First-principles data

According to r2SCAN with HSE06 band edges, Ir3W on amorphous ZrO2 (remark: a learned potential made the glass; doubtful) has a hole barrier of 3.29 eV.
At the r2SCAN+U shifted to the HSE06 gap level, tetragonal NbZrMnO6 in P42nm, #102 shows a refractive index at long wavelengths of 2.23, an electronic permittivity of 4.95, a refractive index at 589 nm of 2.31, a birefringence at long wavelengths of 0.200, a birefringence at 589 nm of 0.216 and a Abbe number of 18.
At the r2SCAN+rVV10 and r2SCAN level, Ba2MgAsP in Cmc21 shows a largest longitudinal e of 0.45 C/m², a largest longitudinal d of 15.8 pC/N, a largest shear d of 25.5 pC/N, a size of hydrostatic d of 1.2 pC/N, a largest longitudinal g of 106 mV m/N and a largest thickness coupling k2 of 2.5 %.
At the r2SCAN+U level, triclinic Np3YRb2O12 in P-1, #2 shows an energy above hull of 62 meV/atom and a density of 5.62 g/cm³.
At the r2SCAN meta-GGA level, monoclinic NbBiBa2O6 in C2/m, #12 shows an electron Frohlich coupling of 1.99, an electron polaron binding of 141 meV, an electron polaron mass of 0.85 m_e and a mean longitudinal polar phonon of 69 meV.
According to r2SCAN+rVV10, orthorhombic strontium bismuth tantalate in Cmc21, #36 has an electrons per atom (filled shells, Bi 6s) of 1.6, a band centre from the valence band top (filled shells, Bi 6s) of -8.39 eV, an electrons per atom (filled shells, Bi 6p) of 1.4, a band centre from the valence band top (filled shells, Bi 6p) of -3.50 eV, an electrons per atom (filled shells, Ta 5d) of 2.3 and a band centre from the valence band top (filled shells, Ta 5d) of -3.70 eV.
At the the study of doping limits (r2SCAN+rVV10, against HSE06's band edges) level, MgSb4Te7 in P-3m1 shows a n-type doping limit below the conduction-band bottom of 0.491 eV and a p-type doping limit above the valence-band top of 0.09 eV.
According to r2SCAN meta-GGA, BiGaO3 in Pnma has a field gradient Vzz (Bi) of -14.3 ×10²¹ V/m², a field gradient's asymmetry (Bi) of 0.12, a quadrupole coupling size (Bi) of 145 MHz, a highest NQR line (Bi) of 24.2 MHz, a field gradient Vzz (Ga) of 0.34 ×10²¹ V/m² and a field gradient's asymmetry (Ga) of 0.96.
At the r2SCAN meta-GGA level, ZrTiBi in Cmcm shows an interband ε2 (3 eV) of 17 and an interband ε2 (5 eV) of 11.
At the r2SCAN meta-GGA level, a VPd3 contact to ZnS(001) shows an interface energy of 1.05 J/m².
At the r2SCAN meta-GGA level, trigonal PuMnPbO6 in P-31c, #163 shows a net moment of 0.56 μB/atom.
At the PBE0 level, orthorhombic InBiBa2S5 in Cmc21, #36 shows a lattice constant a of 4.170 Å, a lattice constant b of 18.476 Å and a lattice constant c of 12.907 Å. As measured, InBiBa2S5 (Cmc21) has a = 4.253, b = 18.252, c = 12.685 Å (293 K, diffraction, on the paper's own axes).